Calculated properties

Within DFT-HSE06, a neutral Te self-interstitial (Te_i) in ordered Mg0.5Zn0.5S0.625Te0.375 [P3m1] (64-atom simulation cell) is found to have a theoretical max. energy gap near EF of 1.233 eV and a theoretical energy separation between the highest filled and lowest empty states of 1.233 eV. Y2VO5 [C2/c] was studied in DFT-r2SCAN (remark: doubtful), where its theoretical max. energy gap near EF equals 2.718 eV. A neutral K vacancy (VK) (site 2 of 2) in K2YBiS4 [P2/m] (32-atom simulation cell) was studied in DFT-PBEsol, where its theoretical max. energy gap near EF equals 2.092 eV and its theoretical energy separation between the highest filled and lowest empty states equals 0.000 eV. Within MN15, CsPbBiCl6 [P312] is found to have a theoretical max. energy gap near EF of 6.247 eV and a theoretical energy separation between the highest filled and lowest empty states of 6.247 eV. A neutral Ge-on-Be antisite defect (GeBe) in BeHgGeSe4 [I-4] (35-atom simulation cell) was studied in DFT-r2SCAN, where its theoretical max. energy gap near EF equals 0.672 eV and its theoretical energy separation between the highest filled and lowest empty states equals 0.468 eV. Within r2SCAN0, Ga replacing Si (GaSi) in SiO2 [R-3] (x_Ga = 16.7%) is found to have a theoretical max. energy gap near EF of 4.746 eV, a theoretical energy separation between the highest filled and lowest empty states of 3.270 eV, a total spin magnetic moment of the cell of 1 μB and a maximum local spin moment of 0.436 μB. As measured, undoped SiO2 (phase not stated) has a band gap of 9.0 eV (300 K). Within DFT-HSE06, ordered Rb0.5K1.5NaAs [P3m1] is found to have a theoretical max. energy gap near EF of 0.715 eV and a theoretical energy separation between the highest filled and lowest empty states of 0.715 eV. Within DFT-HSE06, Nb replacing U (NbU) in alpha-UH2O4 (1/8 substitution) is found to have a theoretical max. energy gap near EF of 2.749 eV, a theoretical energy separation between the highest filled and lowest empty states of 0.956 eV, a total spin magnetic moment of the cell of 1 μB and a maximum local spin moment of 0.462 μB. Cd replacing Zn (CdZn) (site 1 of 2) in ordered Mg0.2Zn0.8O [Immm] (1/20 substitution) was studied in DFT-HSE06, where its theoretical max. energy gap near EF equals 2.927 eV and its theoretical energy separation between the highest filled and lowest empty states equals 2.927 eV. As measured, Mg0.2Zn0.8O (alloy, wurtzite, P63mc) has an optical gap of 3.75 eV (film, 300 K, nominal composition, Mg fraction 0.1725 by EDX, Tauc plot of absorption). A neutral Al vacancy (site 1 of 2) in BaAl2S4 [P4/nbm] (28-atom cell) was studied in DFT-r2SCAN, where its theoretical max. energy gap near EF equals 1.650 eV and its theoretical energy separation between the highest filled and lowest empty states equals 0.492 eV. In the lab, undoped BaAl2S4 (cubic, Pa-3) shows a band gap of 4.1 eV. ordered Ge0.75Si0.25 [Pm] was studied in MS-PBEl, where its theoretical max. energy gap near EF equals 0.586 eV and its theoretical energy separation between the highest filled and lowest empty states equals 0.586 eV. A potassium dopant on a rubidium site in rhombohedral rubidium yttrium sulfide (RbYS2) [R-3m] (1 in 7) was studied in HSE06@PBE, where its theoretical max. energy gap near EF equals 3.387 eV and its theoretical energy separation between the highest filled and lowest empty states equals 3.387 eV. Measurements on RbYS2 (R-3m) find a band gap of 4.04 eV (doped, band edge in photoluminescence excitation). Within DFT-HSE06, C replacing N (CN) in CaSnN2 [I-42d] (1/16 substitution) is found to have a theoretical max. energy gap near EF of 1.742 eV, a theoretical energy separation between the highest filled and lowest empty states of 1.742 eV, a total spin magnetic moment of the cell of 1 μB and a maximum local spin moment of 0.557 μB. In the lab, undoped CaSnN2 (R-3m) shows a band gap of 2.3 eV (UV-vis diffuse reflectance). Within DFT-r2SCAN, a neutral Ga vacancy (site 2 of 8) in Ga8P7As [P3m1] (48-atom cell) (remark: doubtful) is found to have a theoretical max. energy gap near EF of 0.982 eV. In replacing Ga (InGa) (site 2 of 3) in Ga2AlSb3 [Pmm2] (1/8 substitution) was studied in DFT-HSE06, where its theoretical max. energy gap near EF equals 0.977 eV and its theoretical energy separation between the highest filled and lowest empty states equals 0.977 eV. ordered ZnS0.2Se0.6Te0.2 [Cm] was studied in PBE0-1/3, where its theoretical max. energy gap near EF equals 2.582 eV and its theoretical energy separation between the highest filled and lowest empty states equals 2.582 eV. A neutral Hg vacancy (VHg) in ordered Cd0.25Hg0.25Zn0.5Se [P1] (32-atom simulation cell) was studied in rMS-RPBEl, where its theoretical max. energy gap near EF equals 0.767 eV and its theoretical energy separation between the highest filled and lowest empty states equals 0.000 eV. Within DFT-HSE06, Fe replacing B (FeB) in Mg3BN3 [P4/mmm] (1/8 substitution) is found to have a theoretical max. energy gap near EF of 1.927 eV, a theoretical energy separation between the highest filled and lowest empty states of 0.000 eV, a total spin magnetic moment of the cell of 5 μB and a maximum local spin moment of 2.837 μB. Cd replacing Tl (CdTl) in NaLa2TlTe4 [P2/m] (1/4 substitution) was studied in DFT-HSE06 (remark: doubtful: a hybrid seldom loses a moment, so this one has probably kept a false state from its start), where its theoretical max. energy gap near EF equals 1.160 eV, its theoretical energy separation between the highest filled and lowest empty states equals 0.000 eV, its total spin magnetic moment of the cell equals 0.000 μB and its maximum local spin moment equals 0.000 μB. Mn3WO6 [R-3] was studied in DFT-HSE06 (remark: not the ground state), where its theoretical max. energy gap near EF equals 2.436 eV, its theoretical energy separation between the highest filled and lowest empty states equals 2.436 eV and its maximum local spin moment equals 4.563 μB. As measured, Mn3WO6 (Ni3TeO6-type, R3) has an ordered moment of 4.4 μB (for Mn, 5 K, neutron powder diffraction). P substituting for S in HgCdSTe [R3m] (1 in 7) was studied in DFT-HSE06, where its theoretical max. energy gap near EF equals 0.202 eV and its theoretical energy separation between the highest filled and lowest empty states equals 0.000 eV. Within vdW-DF3-opt1, a neutral Ca vacancy (VCa) (4-fold site) in Ca3TaN3 [Cmcm] (28-atom simulation cell) is found to have a theoretical max. energy gap near EF of 0.446 eV and a theoretical energy separation between the highest filled and lowest empty states of 0.446 eV. Sb replacing Te (SbTe) in ordered Mg0.5Cd0.25Hg0.25Te [I-4] (1/16 substitution) was studied in DFT-r2SCAN, where its theoretical max. energy gap near EF equals 1.219 eV and its theoretical energy separation between the highest filled and lowest empty states equals 0.000 eV. Pd substituting for Zn in ZnWO4 [P2/c] (1 in 4) was studied in DFT-r2SCAN, where its theoretical max. energy gap near EF equals 1.069 eV and its theoretical energy separation between the highest filled and lowest empty states equals 1.069 eV. A neutral Al-on-B antisite defect (AlB) in AlB4N5 [I-4] (30-atom simulation cell) was studied in GW (G0W0 from r2SCAN), where its theoretical max. energy gap near EF equals 5.350 eV and its theoretical energy separation between the highest filled and lowest empty states equals 5.350 eV. ordered GeS0.25Te0.75 [Cm] was studied in DFT-HSE06, where its theoretical max. energy gap near EF equals 0.542 eV and its theoretical energy separation between the highest filled and lowest empty states equals 0.542 eV. Cd3Zn13Au2Se12Te6 [P1] (close pair) was studied in DFT-r2SCAN, where its theoretical max. energy gap near EF equals 0.890 eV and its theoretical energy separation between the highest filled and lowest empty states equals 0.302 eV. chalcopyrite AgAlS2 [I-42d] was studied in DD-PBE0, where its theoretical max. energy gap near EF equals 3.379 eV and its theoretical energy separation between the highest filled and lowest empty states equals 3.379 eV. In experiments on it, the band gap is 3.13 eV (single crystal, room-temperature gap). N substituting for O (next to 1 V) in TaV3O10 [P-4m2] (10% N) was studied in CAM-B3LYP (remark: doubtful), where its theoretical max. energy gap near EF equals 4.269 eV. Within DFT-HSE06, a neutral Ga vacancy (VGa) (site 2 of 2) in CuGa5Te8 [P-42m] (28-atom simulation cell) is found to have a theoretical max. energy gap near EF of 0.804 eV and a theoretical energy separation between the highest filled and lowest empty states of 0.000 eV. ScBiSb2Te6 [Cm] was studied in PBEsol0, where its theoretical max. energy gap near EF equals 1.466 eV and its theoretical energy separation between the highest filled and lowest empty states equals 1.466 eV. Within optB86b-vdW+U, a 2D sheet of VSe2 is found to have a theoretical max. energy gap near EF of 0.569 eV and a theoretical energy separation between the highest filled and lowest empty states of 0.569 eV.